Compound  Symmetry  Case  lab value  Method  Mean atomic volume [Å^3/atom]
TiBC  P63/mmc  -  -  DFT-r2SCAN  8.1
MnAu6Ag2  C2/m  -2.4% (100) biaxial strain  -  DFT-r2SCAN  17.0
Ba2CuP2  Cmc21  -  -  DFT-PBEsol  28.3
Cr7Sn  Pm-3  -  -  DFT-r2SCAN  12.6
Fe3CoAl4  P4/mmm  external pressure of 8 GPa  -  DFT-PBEsol  11.0
ZrGeO4  Cmmm  -  ZrGeO4 (I41/a): volume = 10.41 Å³/atom (diffraction)  DFT-r2SCAN  11.1
ZrSSe  Pmn21  -  -  rVV10  25.0
ScPd2Ga4  R-3m  uniaxial strain ∥ [11-20]: -2%  -  DFT-r2SCAN  16.6
TiS  P63/mmc  -  volume = 15.18 Å³/atom (diffraction)  DFT (LDA)  13.9
Ti2RuCu  P4/mmm  -  -  DFT-r2SCAN  14.3
Na2CuAl4Si2  I4/mmm  -  -  DFT-r2SCAN  18.8
Mo2O3(PO4)2  Fmm2  -  Mo2O3(PO4)2 (Pnma): volume = 13.79 Å³/atom (diffraction)  DFT-r2SCAN  13.7